GeSi2O6 [No. 19]; r2SCAN meta-GGA; cell volume per atom 15.2 Å3/atom
SrAu2MgSn [I-4m2]; HSE06 hybrid DFT; cell volume per atom 24.5 Å3/atom
Y2PtZn [No. 38]; DFT (PBEsol); cell volume per atom 21.9 Å3/atom
ScMoO4 [No. 2]; r2SCAN meta-GGA; cell volume per atom 11.5 Å3/atom
YZr2Ir3 [No. 123]; r2SCAN meta-GGA; cell volume per atom 18.7 Å3/atom
RbLi2BrCl2 [No. 71], -1.6% uniaxial strain along [010]; SevenNet-l3i5 (machine-learned potential); cell volume per atom 25.3 Å3/atom
HfZrSnSe6 [No. 146]; HSE06+D3; cell volume per atom 26.4 Å3/atom
LiLaOSe [No. 129]; r2SCAN meta-GGA; cell volume per atom 19.0 Å3/atom
Na2Ti2Sb2O [I4/mmm], no spin; r²SCAN+rVV10; cell volume per atom 20.1 Å3/atom; vs expt.: Na2Ti2Sb2O (I4/mmm): volume = 20.40 Å³/atom (diffraction)
Hf2TiSe3Te3 [No. 156], at 1 GPa; HSE06+D3(BJ); cell volume per atom 24.2 Å3/atom
InO (indium(II) oxide) [No. 139]; HSE06 hybrid DFT; cell volume per atom 18.2 Å3/atom
Pd8InTe2 [No. 12]; r2SCAN meta-GGA; cell volume per atom 17.1 Å3/atom
Mn3Fe3As2P [No. 189]; r2SCAN meta-GGA; cell volume per atom 12.5 Å3/atom
Heusler Ru2NbGa [No. 225]; r2SCAN meta-GGA; cell volume per atom 14.6 Å3/atom
Co7Pt [No. 225]; r2SCAN meta-GGA; cell volume per atom 11.6 Å3/atom
Ag2CdSnSe2Te2 [No. 42]; PET-OMAD-S (machine-learned potential); cell volume per atom 30.0 Å3/atom
Cs2RbBa2W2O8(AsO4) [No. 2]; r²SCAN0; cell volume per atom 21.4 Å3/atom
Co2WSi3 [P-4m2], +0.8% biaxial strain in the (001) plane; PET-OMat-S (machine-learned potential); cell volume per atom 13.8 Å3/atom
K2Hg2IrO6 [No. 12]; r2SCAN meta-GGA; cell volume per atom 19.1 Å3/atom
BaSr2Mg2O5 [No. 12]; rigid-ion Morse (force field); cell volume per atom 14.6 Å3/atom
Ni16CoFe6Si7O40 [Imm2]; r2SCAN meta-GGA; cell volume per atom 9.6 Å3/atom
MgPb2HgTe4 [No. 10]; PET-OMat-S (machine-learned potential); cell volume per atom 31.7 Å3/atom
CsBe2PuF8 [No. 155]; r2SCAN meta-GGA; cell volume per atom 16.6 Å3/atom
Ba3La [No. 123]; DFT (PBEsol); cell volume per atom 50.0 Å3/atom